Computed values

1. NaLiAs2S4 [P1]: DFT (r2SCAN) r2SCAN gap without the coupling 1.60 eV
2. ordered LaOBr0.25Cl0.75 [P4mm, #99]: DFT (r2SCAN) r2SCAN gap without the coupling 4.46 eV
3. C6H24I2N4O2 [P2_1/c, #14]: DFT (r2SCAN) r2SCAN gap without the coupling 4.85 eV
4. Cs4CaCd3Cl12 [Im-3m]: DFT (r2SCAN) r2SCAN gap without the coupling 3.43 eV
5. MgSnGe2Cl8 [P-1, #2]: DFT (r2SCAN) r2SCAN gap without the coupling 3.09 eV
6. CdIn4Sb4Se [R3m, #160]: DFT (r2SCAN) r2SCAN gap without the coupling 0.08 eV
7. RbTaOCl4 [C2]: DFT (r2SCAN) r2SCAN gap without the coupling 3.34 eV
8. orthorhombic perovskite YGaO3: DFT (r2SCAN) r2SCAN gap without the coupling 4.81 eV
9. LiHgPO4 [I-4]: DFT (r2SCAN) r2SCAN gap without the coupling 2.51 eV
10. C19H21NO3 [P1, #1]: DFT (r2SCAN) r2SCAN gap without the coupling 4.18 eV
11. MgGa2O4 [Cm, #8]: DFT (r2SCAN) r2SCAN gap without the coupling 3.38 eV
12. Cs2Rb2CdP2 [R-3m, #166]: DFT (r2SCAN) r2SCAN gap without the coupling 1.08 eV
13. C7H14CdN2O11P2 [P-1, #2]: DFT (r2SCAN) r2SCAN gap without the coupling 2.92 eV
14. Ba4OI6 [P6_3mc, #186]: DFT (r2SCAN) r2SCAN gap without the coupling 4.47 eV
15. C7H12O10SZn [Cc, #9]: DFT (r2SCAN) r2SCAN gap without the coupling 3.50 eV
16. CsRb2AgS2 [Pnnm, #58]: DFT (r2SCAN) r2SCAN gap without the coupling 2.75 eV
17. RbZn2In2F7 [R32]: DFT (r2SCAN) r2SCAN gap without the coupling 1.76 eV
18. CaB5O8(OH)·H2O [P21/c]: DFT (r2SCAN) r2SCAN gap without the coupling 6.18 eV
19. SrGa2O4 [P2_1, #4]: DFT (r2SCAN) r2SCAN gap without the coupling 3.72 eV [observed: SrGa2O4 (phase not stated): optical gap 4.7 eV (optical absorption)]
20. KAsH [C2/m, #12]: DFT (r2SCAN) r2SCAN gap without the coupling 0.48 eV
21. Li4Br3F [Pmn2_1, #31]: DFT (r2SCAN) r2SCAN gap without the coupling 5.39 eV
22. K6H2Cl3F [C2/m]: DFT (r2SCAN) r2SCAN gap without the coupling 4.65 eV
23. chalcopyrite MgSiAs2: DFT (r2SCAN) r2SCAN gap without the coupling 1.52 eV [observed: band gap 1.83 eV]
24. Ba3Sn2O7 [I4/mmm, #139]: DFT (r2SCAN) r2SCAN gap without the coupling 2.62 eV